Calculated properties

PBEsol+D3(BJ) run on KAlSeTe in I2₁2₁2₁, +3.6% uniaxial strain along [010], other dimensions held (remark: doubtful: it relaxed to a cell whose proportions differ from the given one's by over 8%) finished: strain energy = 6.264 meV/atom, uniaxial stress (tension positive) = 1.984 GPa
r²SCAN run on CaTiSi₂O₇ in C2 (remark: signs depend on the cell's orientation) finished: 61 component of the linear electro-optic tensor r = -0.85 pm/V, 22 component of the linear electro-optic tensor r = 0.09 pm/V
v2-sregTM run on Mg₂AlGa₃O₈ in R3̄m finished: harmonic average of the effective mass of holes over crystal directions = 1.438 m₀
HSE run on MgHfN₂ in I4₁/amd, (100) facet, terminated by MgHfN₂ over MgHfN₂, from the bulk band edges finished: VBM depth below vacuum = 4.6 eV
r²SCAN+rVV10 with HSE06 band edges run on BaAgScSe3 in P21/m, F on Se's site, site 2e at 0.54 0.25 0.36, in the growth that favours it most finished: energy of formation for net charge +1 with the electron chemical potential at the VBM = 0.86 eV, energy of formation for net charge 0 with the electron chemical potential at the VBM = 2.25 eV
r²SCAN run on YCrRh₆ in P4/mmm finished: unit-cell parameter a = 3.873 Å, c = 7.828 Å, calculated density = 10.73 g/cm³, mean nearest-neighbour (NN) spacing = 2.640 Å
HSE run on eulytine (bismuth orthosilicate), nickel substituting for bismuth, 1 in 8 (remark: doubtful: the moment doesn't fit the electron count, so bands are partly filled on this k-mesh) finished: calculated maximum gap around the Fermi energy = 4.616 eV, calculated energy gap between occupied and unoccupied states = 0.000 eV, total magnetization of the cell = 2.75 μ_B, largest atomic spin magnetic moment = 1.767 μ_B; vs experimental value: undoped Bi4Si3O12 (I-43d): optical gap = 4.35 eV (single crystal, transmission cut-off wavelength)
r²SCAN+rVV10 run on Ba₃VS₅ in Pnma finished: rms displacement u_rms of Ba along [100] at T = 298 K = 0.109 Å, root-mean-square displacement of barium atoms along b at 298 K = 0.102 Å, rms vibrational amplitude of barium in the c direction at 298 K = 0.117 Å, rms displacement u_rms of V along [100] at T = 298 K = 0.097 Å, root-mean-square displacement of vanadium atoms along b at 298 K = 0.086 Å, rms vibrational amplitude of vanadium in the c direction at 298 K = 0.088 Å
r²SCAN with HSE06 band edges run on Ag₂GeS₃ in Cc, missing germanium atom, in the growth that favours it most finished: formation energy for E_F in the middle of the band gap = 1.20 eV
r²SCAN run on V₂Pd₉Cu in P4/mmm finished: net spin moment = 0.0 μB per atom
GW (G0W0@r²SCAN) run on Ba₆ZrO₈ in Fm3̄m finished: calculated direct gap E_g^dir = 4.41 eV, QP renormalization factor Z_VBM = 0.76, quasi-particle pole strength at the conduction band bottom = 0.84, calculated band-gap energy (incl. SOC) = 4.34 eV, calculated direct band gap with SOC = 4.34 eV
r²SCAN run on Fe₂IrGe in F4̄3m finished: wavelength of the dip in R(λ) = 420 nm, R at the reflectance dip = 36 %
r²SCAN run on ZrPd₆Pt₂ in C2/m finished: imaginary dielectric function ε_2 (interband only) at 3 eV = 16, imaginary dielectric function ε_2 (interband only) at 5 eV = 7.2
r²SCAN run on Nb₃Ru in Fm3̄m finished: average volume per atom = 17 Å³ per atom
r²SCAN+rVV10 run on C₂H₈ClNS in P2₁/c finished: average partial charge on carbon by Bader partitioning = 0.12 e, average partial charge on hydrogen by Bader partitioning = 0.22 e, average partial charge on nitrogen by Bader partitioning = -1.16 e, average partial charge on sulfur by Bader partitioning = -0.08 e, average partial charge on chlorine by Bader partitioning = -0.76 e
Meep, on r²SCAN with the gap of HSE06 run on half-Heusler HfPtGe finished: wire-grid polarisation extinction ratio for 365 nm light = 52.3 dB, WGP transmittance at 365 nm = 51 %
r²SCAN run on Ca5ZnGa2 in I4/mcm finished: main component V_zz of the EFG tensor at Ga = -5.88 ×10²¹ V/m², Ga quadrupolar coupling magnitude = 24.3 MHz, highest NQR transition frequency for Ga = 12.3 MHz
r²SCAN run on Zr₄C₃H₂ in R3̄m finished: bulk modulus = 201 GPa
r²SCAN+rVV10 with HSE06 band edges run on half-Heusler YPtSb (100)/cubic AgBr (100) junction finished: VBO (YPtSb relative to AgBr) = 1.78 eV, CBO (YPtSb relative to AgBr) = 0.474 eV
r²SCAN+U+rVV10 run on NaNiAl₃Cl₁₂ in P2₁/c finished: average volume per atom = 26 Å³ per atom
r²SCAN run on YZrF7 in P21 finished: E(VB) − E(VB−1) = 0.00 eV
r²SCAN run on La2PtSi3 in Pmm2 finished: average volume per atom = 22 Å³ per atom
r²SCAN+rVV10 run on MnTi₅Te₁₀ in P1̄ finished: average volume per atom = 26 Å³ per atom
r²SCAN run on Mg₄Ir₂SnGe in P6̄m2 finished: bulk modulus = 107 GPa
PET-MAD-S 1.6 (machine-learned potential) run on CsZnBi in P4/nmm finished: formation energy = -0.4 eV/atom
HSE06 with spin–orbit coupling run on junction between AlGaSb (Al fraction 0.1875) and InAlSb (In fraction 0.4375), strained to GaSb (001) finished: CBO (In₀.₄₃₇₅Al₀.₅₆₂₅Sb relative to Al₀.₁₈₇₅Ga₀.₈₁₂₅Sb) = 0.296 eV, VBO (Al₀.₁₈₇₅Ga₀.₈₁₂₅Sb relative to In₀.₄₃₇₅Al₀.₅₆₂₅Sb) = 0.0420 eV, calculated energy gap of Al₀.₁₈₇₅Ga₀.₈₁₂₅Sb = 0.800 eV, calculated energy gap of In₀.₄₃₇₅Al₀.₅₆₂₅Sb = 1.14 eV
r²SCAN+rVV10 run on Cs₂NaAs₇ in P2₁/c finished: electron effective mass at 20° from [101] = 0.73 m₀, m_e* along b = 0.92 m₀, electron effective mass at 12° from [101̄] = 2.4 m₀
r²SCAN run on Y₃NiZn₃ in Imm2 finished: net spin moment = 0.1 μB per atom
r²SCAN+rVV10 run on BaAg₂HfSe₄ in I222 finished: elastic tensor component C11 = 72.3 GPa, elastic tensor component C12 = 33.3 GPa, elastic tensor component C13 = 27.6 GPa, elastic tensor component C22 = 47.4 GPa, elastic tensor component C23 = 23.7 GPa, elastic tensor component C33 = 52.7 GPa
r²SCAN+U run on Mg(IO₃)₂ (magnesium iodate) in P2₁ finished: calculated density = 4.62 g/cm³, decomposition energy (negative if stable) = -116 meV/atom
TM run on PbGeTe₆ in P4/mmm, +2.4% biaxial strain in the (110) plane finished: density of states within about 0.2 eV of the Fermi energy = 0.406 states/eV per atom
r²SCAN on a learned potential's paths run on Si₂BAs in I4̄2d, interstitial arsenic (Asᵢ) diffusion, path: the easiest finished: activation energy for migration = 0.83 eV